Simulation summary

r2SCAN gives Nb2 Ta1 Ti4 W2 (space group C2/m) an electronic density of states near the Fermi level (within about 0.2 eV) of 1.330 states/eV per atom.

LDA gives Pt2 S2 Se4 Ta1 (space group P3m1) an electronic density of states near the Fermi level (within about 0.2 eV) of 0.280 states/eV per atom.

r2SCAN predicts that Ba2 Ir1 La1 O6 (space group C2/m) (-1% biaxial strain in the (001) plane) has an electronic density of states near the Fermi level (within about 0.2 eV) of 0.348 states/eV per atom, a spin polarisation near the Fermi level of -100 %, a maximum spin magnetic moment on a single atom of 1.198 μB, an elastic strain energy of 1.586 meV atom⁻¹ and an average in-plane normal stress (+ tensile, − compressive) of -1.482 GPa.

r2SCAN+rVV10 predicts that Al2 Fe3 Pb1 (space group P$\bar{6}$m2) has an electronic density of states near the Fermi level (within about 0.2 eV) of 0.449 states/eV per atom, a spin polarisation near the Fermi level of -23.85 % and a maximum spin magnetic moment on a single atom of 2.266 μB.

MS2 gives NaInSi (space group P4/nmm) an electronic density of states near the Fermi level (within about 0.2 eV) of 0.149 states/eV per atom.

Experiment gives Mn3 Pt1 (Pm-3m) an ordered moment of 3 μB (for Mn, give or take 0.3, at 77 K, by neutron diffraction, on a powder). PBEsol+SOC predicts that Mn3 Pt1 (space group Pm$\bar{3}$m) (+3% biaxial strain in the (110) plane, other dimensions held) (remark: doubtful) has an electronic density of states near the Fermi level (within about 0.2 eV) of 1.310 states/eV per atom, a maximum spin magnetic moment on a single atom of 0.749 μB and a largest absolute orbital contribution to an atom's magnetic moment of 0.034 μB.

HSE06 predicts that ordered Zr$_{0.5}$Hf$_{0.5}$Ru (space group P4/mmm) has an electronic density of states near the Fermi level (within about 0.2 eV) of 0.140 states/eV per atom.

LDA predicts that Al1 Cu2 Ti1 (space group F$\bar{4}$3m) has an electronic density of states near the Fermi level (within about 0.2 eV) of 0.587 states/eV per atom and an average v$_{F}$ of 3.275 10⁵ m/s.

rMS-RPBEl gives Hf2ZrC3 (space group I4/mmm) an electronic density of states near the Fermi level (within about 0.2 eV) of 0.133 states/eV per atom.

optB88-vdW predicts that La4 Sr1 (space group I4/mmm) has an electronic density of states near the Fermi level (within about 0.2 eV) of 1.524 states/eV per atom.

LDA predicts that C4 Hf1 Si2 V1 (space group P3m1) has an electronic density of states near the Fermi level (within about 0.2 eV) of 0.292 states/eV per atom.

r2SCAN-L gives Ag1 Cu1 Zn4 (space group C2/m) (-4.5% biaxial strain in the (100) plane) an electronic density of states near the Fermi level (within about 0.2 eV) of 0.207 states/eV per atom.

WC predicts that Ni1 Pt1 Ru1 Ta1 (space group Pmmm) has an electronic density of states near the Fermi level (within about 0.2 eV) of 0.785 states/eV per atom and an average v$_{F}$ of 2.798 10⁵ m/s.

PBEsol gives Al2 B1 P4 Sc1 (space group Imm2) (on the lattice of GaAl2BP4) an electronic density of states near the Fermi level (within about 0.2 eV) of 0.343 states/eV per atom.

r2SCAN+SOC predicts that Nb3Au (space group Pm-3n) (-0.5% biaxial strain in the (110) plane) has an electronic density of states near the Fermi level (within about 0.2 eV) of 1.380 states/eV per atom, an elastic strain energy of 0.679 meV atom⁻¹ and an average in-plane normal stress (+ tensile, − compressive) of -1.377 GPa.

PBEsol predicts that a slab model of the (001) surface of Au1 La1 (about 9 Å thick) has an electronic density of states near the Fermi level (within about 0.2 eV) of 1.038 states/eV per atom.